DFT results

Ag$_{6}$SbAsS$_{6}$ [R3] by r2SCAN with spin–orbit coupling => r2SCAN band gap with spin-orbit coupling 1.24 eV
La₆OsI₁₀ [No. 2] by r2SCAN with spin–orbit coupling => r2SCAN band gap with spin-orbit coupling 0.30 eV
Cs$_{2}$MgCl$_{4}$ [Pnma] by r2SCAN with spin–orbit coupling => r2SCAN band gap with spin-orbit coupling 5.88 eV
Cs3OsH7 [Fmm2] by r2SCAN with spin–orbit coupling => r2SCAN band gap with spin-orbit coupling 2.40 eV
Cs2BaIn2Br6 [C2/m] by r2SCAN with spin–orbit coupling => r2SCAN band gap with spin-orbit coupling 2.89 eV
AuSbS$_{2}$ [R$\bar{3}$m] by r2SCAN with spin–orbit coupling => r2SCAN band gap with spin-orbit coupling 0.50 eV
alpha-BeI$_{2}$ by r2SCAN with spin–orbit coupling => r2SCAN band gap with spin-orbit coupling 3.91 eV
Ba$_{3}$CaP$_{2}$Cl$_{2}$ [Cm] by r2SCAN with spin–orbit coupling => r2SCAN band gap with spin-orbit coupling 1.45 eV
ScOI [C2/m] by r2SCAN with spin–orbit coupling => r2SCAN band gap with spin-orbit coupling 2.18 eV
NaBa4Al2B8O18Cl3 [P42nm] by r2SCAN with spin–orbit coupling => r2SCAN band gap with spin-orbit coupling 5.28 eV
BaGa$_{2}$O$_{4}$ [C2] by r2SCAN with spin–orbit coupling => r2SCAN band gap with spin-orbit coupling 3.67 eV
IrSb$_{3}$S$_{6}$ [P2$_{1}$/m] by r2SCAN with spin–orbit coupling => r2SCAN band gap with spin-orbit coupling 0.76 eV
Cu2HfSeS2 [C2/m] by r2SCAN with spin–orbit coupling => r2SCAN band gap with spin-orbit coupling 0.77 eV
C26H22Ag2F14O4S2 [P-1] by r2SCAN with spin–orbit coupling => r2SCAN band gap with spin-orbit coupling 3.39 eV
Si [Cmcm] by r2SCAN with spin–orbit coupling => r2SCAN band gap with spin-orbit coupling 1.39 eV [experiment: Si (diamond cubic, Fd-3m): band gap = 1.12 eV (300 K, absorptance spectroscopy with Tauc analysis)]
RbAgZrTe$_{2}$S [P2$_{1}$/m] by r2SCAN with spin–orbit coupling => r2SCAN band gap with spin-orbit coupling 0.20 eV